## MgCo5Al4 (P4/mmm, tetragonal)
r²SCAN results
intraband plasma frequency: 3.28 eV
rms band velocity at the Fermi level: 4.63 ×10⁵ m/s
bulk resistivity × electron mean free path: 22.9 ×10⁻¹⁶ Ω m²
plasma frequency along the direction where it is lowest: 2.80 eV
maximum Drude plasma frequency: 3.49 eV
ρ × λ (best axis): 20.3 ×10⁻¹⁶ Ω m²

## Hf3VN4 (P-6m2, hexagonal)
GGA-PBEsol results
wavenumber of the lowest-lying optical phonon at the Brillouin zone centre (negative if imaginary): 83.31 cm⁻¹
phonon-induced electrical resistivity parallel to the basal plane at room temperature: 112.0 μΩ cm
phonon contribution to the c-axis resistivity at room temperature: 36.71 μΩ cm
λ: 0.828
electron mean free path at room temperature: 2.302 nm

## FeCoAlB2 (Amm2, orthorhombic)
r²SCAN results
dNN(B–B): 1.75 angstrom
dNN(Fe–B): 2.12 angstrom
dNN(Co–B): 2.14 angstrom
dNN(Al–B): 2.25 angstrom

## Ca2ZnN (Cmcm, orthorhombic)
r²SCAN results
atomic volume: 20.4 Å³/atom

## BaCoNiGe2 (I-4m2, tetragonal)
r2SCAN + spin-orbit coupling results
m_orb(Co) for M ∥ [110]: 0.071 μB
m_orb(Co) for M ∥ [1 −1 0]: 0.070 μB

## V3O5 (Cmcm, orthorhombic)
r2SCAN+rVV10 results
atomic volume: 10.9 Å³/atom
experiment: V3O5 (C2/c): volume 10.17 Å³/atom (diffraction)

## EuNb8O14 (Pbam)
r²SCAN results
remark: the magnetic order is undecided
largest site-resolved magnetic moment: 6.72 μB
saturation magnetisation μ_0M_s: 0.29 T
abs((N_↑ − N_↓)/(N_↑ + N_↓)) at EF: 64 %
energy change from FM to the most stable non-FM ordering: 0.0 meV per magnetic atom

## Y4AuC2S (P-6m2, hexagonal)
r²SCAN results
density of states at the Fermi energy including spin-orbit interaction: 0.38 per eV per atom